First-principles data

Compound & Space group & System & Functional & Remark & Result & expt. \\
\hline
CsCO3 & R-3c & - & GGA-PBEsol & - & cell volume per atom 23.2 Å^3/atom & - \\
SrCO3 & C2/m & - & r²SCAN & - & cell volume per atom 13.5 Å^3/atom & SrCO3 (Pnma): volume = 12.95 Å³/atom (diffraction) \\
monoclinic YWN$_{3}$ & C2/c & W-on-N antisite, site 8f at 0.13 0.24 0.15 & r2SCAN with HSE06 band edges & further charges may be stable & number of unpaired spins in charge state +2 1; number of unpaired spins in charge state +1 0.00; number of unpaired spins in charge state -1 0.00; number of unpaired spins in charge state -2 1; number of unpaired spins in charge state -3 0.00 & - \\
cubic ZnAgRhH$_{6}$ & F-43m & - & optB88-vdW & - & direction-averaged hole mass m$_{h}$ (harmonic mean) 0.839 m_e & - \\
monoclinic MgZn$_{2}$O$_{3}$ & Cc & hole transport & r2SCAN+SOC & - & maximum S²σ/τ at room temperature 23 ×10¹⁰ W/(m K² s); maximum S²σ/τ at 600 K 50 ×10¹⁰ W/(m K² s); maximum S²σ/τ at 900 K 63 ×10¹⁰ W/(m K² s) & - \\
rhombohedral Y$_{2}$Ge & R-3m & - & PET-OMat-S (machine-learned potential) & doubtful: it relaxed to a cell whose proportions differ from the given one's by over 8% & minimum optical phonon frequency ω$_{min}$ at the Γ point (imaginary modes negative) 134.6 cm^-1 & - \\
cubic Sc$_{6}$Sn$_{2}$C & Fm-3m & - & r²SCAN & - & C11 106 GPa; C12 70.0 GPa; C44 60.3 GPa & - \\
tetragonal BeCdSn$_{2}$As$_{4}$ & I-4 & - & r2SCAN+rVV10 & - & ΔH$_{f}$ -0.20 eV atom⁻¹ & - \\
BaTe (100) on LiAlSi (110), lattice match 2 & - & - & r2SCAN+rVV10 & - & work of separation 0.494 J/m²; d$_{min}$ (film–substrate) 2.76 Å; potential step due to the interface dipole -0.717 eV & - \\
BaNiCuAl5 & Imm2 & - & r²SCAN & - & reflectance at 450 nm 57 %; reflectance at 550 nm 56 %; reflectance at 633 nm 55 %; reflectance at 650 nm 54 % & - \\
rhombohedral Rb$_{2}$Cd(SeO$_{3}$)$_{2}$ & R-3m & - & r²SCAN & - & average electron effective mass 0.72 m_e & - \\
orthorhombic SrLu$_{2}$O$_{4}$ (131) surface & Cmcm & - & r²SCAN & - & surface energy 1.19 J/m² & - \\
orthorhombic AlPS$_{4}$ & P222 & - & r2SCAN+rVV10 shifted to the HSE06 gap & - & direct optical absorption onset E$_{onset}$ at 1 μm⁻¹ 3.99 eV; theoretical blueshift of the absorption onset from the bandgap 0.32 eV; direct optical absorption onset E$_{onset}$ at 10 μm⁻¹ 4.99 eV; direct contribution to the absorption coefficient at 589 nm 0.00 per μm; η$_{max}$ of an ideal 0.5 μm thick solar cell (direct transitions only) 0.0 % & - \\
monoclinic TiGeO$_{4}$ & C2/m & - & GGA-PBEsol & - & ΔH$_{f}$ -2.43 eV atom⁻¹ & - \\
triclinic Mg$_{8}$InGa$_{2}$ & P-1 & - & r²SCAN & - & C$_{abs}$/V of a small sphere in water (400–700 nm) 5.3 μm²/μm³; C$_{abs}$/V of a small sphere in water (700–1350 nm) 1.6 μm²/μm³ & - \\
cubic LaTiO$_{3}$ (310) surface & - & top layer La (out of LaTiO), then 2 O and, on the other side, top layer TiO (out of LaTiO), then 2 O & r²SCAN & - & avg. surface energy γ$_{s}$ 1.34 J/m²; mean direction-averaged surface stress (tensile positive) 1.7 N/m & - \\